Simulation summary

formula; symmetry; functional; calculated band gap [eV]; measured
monoclinic C2H3Cd2N3O5S; C2/c; HSE06; 5.40; -
hexagonal Ti2TlC; P6_3/mmc; r²SCAN; 0.00; -
wurtz-stannite AgCd2GaS4; -; r2SCAN+rVV10; 1.57; band gap = 2.28 eV (single crystal, 297 K, optical absorption edge)
monoclinic AgIrI4; C2/m; HSE06; 1.22; -
Ba6Sn2NS; Fm-3m; r2SCAN+rVV10; 0.00; -
tetragonal Cs4NpS4; I-42m; HSE06; 2.92; -
Y4B; Pmmn; r²SCAN; 0.00; -
cubic Ti(CO3)2 (titanium(IV) carbonate); Pa-3; HSE06; 3.83; -